Simulation summary

MgMnV(BO3)2 (Pnn2), temperature: 300 / Boltzmann equation in r2SCAN (remark: without scattering by spins) / directionally averaged lattice thermal conductivity κ_L at 300 K from the r2SCAN phonon BTE: 8.25 W/mK / lattice thermal conductivity along the least conductive direction at 300 K (r2SCAN): 7.70 W/mK / lattice thermal conductivity anisotropy ratio κ_max/κ_min at 300 K (BTE, r2SCAN): 1.17
BaIn2Se4 (Fddd), Se vacancy (VSe), 32h site at (0.0, 0.25, 0.66) / DD-RSH-CAM (remark: further charges may be stable) / ε(2+/0) − E_v: 1.67 eV / E_c − ε(2+/0): 1.54 eV / ε(0/-) − E_v: 2.87 eV / E_c − ε(0/-): 0.34 eV / ε(-/2-) − E_v: 3.09 eV / E_c − ε(-/2-): 0.11 eV
C5H3CdN5O2 (P21/c) / r2SCAN+rVV10 / elastic stiffness constant C46: -0.3 GPa
Eu2BN2Br (R-3m) / PBEsol+U (remark: without LO-TO splitting) / highest Γ-point phonon frequency: 1728 1/cm
Mg4PtSi2 (R-3m) / r²SCAN / average imaginary part of the interband relative permittivity (800–2500 nm): 16
Sc2WO6 (P42/mnm), O vacancy (VO), Wyckoff 4f, x = 0.29, y = 0.29, z = 0 / r2SCAN with HSE06 band edges (remark: further charges may be stable) / no. of unpaired e⁻ (charge +2): 0.00 / no. of unpaired e⁻ (charge +1): 1
RbY(TeO3)2 (Pnma) / r2SCAN+rVV10 / E_coh: 4.81 eV atom⁻¹
L12 USn3(111) slab, d_slab = 5.2 Å / HSE (remark: not the ground state) / spin polarization near the Fermi level: 5.66 %
iron metagermanate (C2/c) / r2SCAN+U / distance to the convex hull: 39 meV per atom / ρ: 4.74 g cm⁻³
LiSb3O4Cl2 (Amm2) / vdW-DF3-opt2 / effective mass of electrons: 0.56 mₑ
LaAgSb (P63/mmc) / r2SCAN+rVV10 / PDOS(E_F) of lanthanum 5d orbitals per eV per atom of La: 0.17 / PDOS(E_F) of lanthanum 4f orbitals per eV per atom of La: 0.014 / PDOS(E_F) of silver 4d orbitals per eV per atom of Ag: 0.011 / PDOS(E_F) of antimony 5s orbitals per eV per atom of Sb: 0.002 / PDOS(E_F) of antimony 5p orbitals per eV per atom of Sb: 0.024
interface of GaAsP (P fraction 0.0625) with InGaP (In fraction 0.75) (substrate: GaAs(001)) / HSE06+SOC / conduction band offset ΔE_c (positive if lower in GaAs0.9375P0.0625): -0.084 eV / valence band offset ΔE_v (positive if lower in In0.75Ga0.25P): 0.345 eV / calculated E_g(GaAs0.9375P0.0625): 1.354 eV / calculated E_g(In0.75Ga0.25P): 1.615 eV
strontium indate (Pnma) / GW (G0W0@r2SCAN) / calculated direct band gap: 3.91 eV / quasiparticle weight at the valence band maximum: 0.77 / renormalisation factor Z at the conduction-band minimum: 0.83 / calculated fundamental gap including spin–orbit effects: 3.86 eV / calculated direct gap E_g,dir with spin-orbit coupling included: 3.91 eV [expt.: band gap = 3.6 eV (tunnel structure)]
NaBa3SbO6 (R-3c), absolute temperature 300 K / r²SCAN / phonon frequency below which 50% of the heat is carried for a grain size of 100 nm: 60 1/cm / phonon frequency below which 90% of the heat is carried for a grain size of 100 nm: 195 1/cm
PbHfO3 (Pbam) / HSE / calculated direct band gap: 3.82 eV / calculated fundamental gap including spin–orbit effects: 3.52 eV / calculated direct gap E_g,dir with spin-orbit coupling included: 3.52 eV [expt.: band gap = 3.4 eV (perovskite, optical measurement)]
SrMnSi4O10 (P4/ncc) / HSE / max abs(m) in Mn atomic spheres: 4.13 μB
L21 ZrRu2Sn, biaxially strained by +0.5% in the (001) plane / r²SCAN / lowest q = 0 optical phonon frequency ν_opt (minus sign if imaginary): 182.6 1/cm
Hg2In2ClF (Pmc21) / r2SCAN+rVV10 / (ρλ)_max (worst transport axis): 873 ×10⁻¹⁶ Ω m²
a-SiO2/largely crystalline HfO2 with a layer of (Li,Ta)O_x, Li:Ta = 75:25 / r²SCAN (remark: a learned potential made the glass) / Vth change: -0.899 V / thickness gain: 1.556 Å / formation energy E_f per cation (crystalline oxide reference): -0.457 eV
HfZr4Rh (C2/m) / r²SCAN / Fermi-level DOS including spin-orbit effects: 0.85 per eV per atom / SOC-corrected cohesive energy: 5.86 eV atom⁻¹
Mg4P6N12S (I-43m), interstitial N (N_{i}) / r2SCAN with HSE06 band edges / E_ZPL (hole capture, initial charge -1): 3.42 eV / E_rel (h⁺ capture at q = -1): 1.33 eV / average phonon energy for hole capture in charge state -1: 52 meV / lower bound on the electron–phonon coupling strength (Huang–Rhys S) for hole capture at defect charge -1: 25.7 / classical activation energy for non-radiative capture of a hole by the defect with charge -1: 0.82 eV / photoluminescence peak energy for radiative recombination of a valence-band hole with the defect in charge state -1: 2.09 eV
AgMg2AlS4 (I-42m) / r²SCAN / elastic stiffness constant C11: 83.1 GPa / elastic stiffness constant C12: 55.8 GPa / elastic stiffness constant C13: 55.9 GPa / elastic stiffness constant C33: 76.1 GPa / elastic stiffness constant C44: 30.2 GPa / elastic stiffness constant C66: 31.4 GPa
Hf3Ni2Pt2As4 (Pm) / r²SCAN / As 4s PDOS per atom integrated over occupied states: 1.6 / mean energy of the filled arsenic 4s states measured from the Fermi level: -12.36 eV / As 4p PDOS per atom integrated over occupied states: 3.7 / mean energy of the filled arsenic 4p states measured from the Fermi level: -4.62 eV
Y5Cu2 (C2/c) / r²SCAN / Y 4d PDOS per atom integrated over occupied states: 2.1 / mean energy of the filled yttrium 4d states measured from the Fermi level: -1.17 eV / Cu 3d PDOS per atom integrated over occupied states: 9.6 / mean energy of the filled copper 3d states measured from the Fermi level: -3.35 eV
ZnSO4·H2O (C2/c) / r²SCAN / hydrostatic pressure coefficient of the energy gap: 75.4 meV/GPa / calculated band gap volume deformation potential: -4.27 eV / calculated volume deformation potential of the minimum direct band gap: -4.27 eV / modulus of hydrostatic compression: 56.6 GPa
montroydite (mercury(II) oxide) (Pnma), biaxially strained by +2% in the (001) plane / LDA (VWN) / calculated smallest direct gap: 1.576 eV
NaCaVCl6 (P-31c) / r2SCAN+U+rVV10 / EFG asymmetry (V): 0.00 / magnitude of C_Q(V): 9.22 MHz / highest pure quadrupole resonance frequency of vanadium: 1.98 MHz / main component V_zz of the EFG tensor at Cl: 8.77 ×10²¹ V/m² / EFG asymmetry (Cl): 0.62 / magnitude of C_Q(Cl): 17.3 MHz
BaYCuSe3 (Cmcm), absolute temperature 300 K / r2SCAN+rVV10 / lattice thermal conductivity κ_L: 2.3 W/mK / lattice contribution to thermal conductivity in the isotopically pure limit: 2.3 W/mK / phonon thermal conductivity κ_ph in grains of size 100 nm: 1.7 W/mK / phonon thermal diffusivity D_ph: 1.4 mm²/s / constant-volume volumetric heat capacity ρc_v: 1.57 MJ/(m³ K) / mode-heat-capacity-weighted average anharmonic linewidth as a percentage of frequency: 2.2
Sr7Al10 (R-3m) / r²SCAN / ε_2 at 3 eV excluding the intraband (Drude) term: 13 / ε_2 at 5 eV excluding the intraband (Drude) term: 4.6
amorphous HfSiO4, In on Si's site / HSE (remark: this method missed its lab check; a learned potential made the glass; only 2 of 6 sites gave a value) / site-to-site standard deviation of the vertical transition level (-1 → 0) relative to the valence band maximum: 0.10 eV / site-to-site standard deviation of the vertical transition level (-1 → -2) relative to the valence band maximum: 0.35 eV
yttrium indium oxide (Pnma) / r2SCAN+D3(BJ)-ATM / static relative permittivity: 35.7 [expt.: YInO3 (P63cm): static permittivity = 10 (295 K, impedance spectroscopy)]
C18H20N6O10 (C2) / r2SCAN+rVV10 / distance to the convex hull: 353 meV per atom / cohesive energy: 4.78 eV atom⁻¹ / ρ: 1.62 g cm⁻³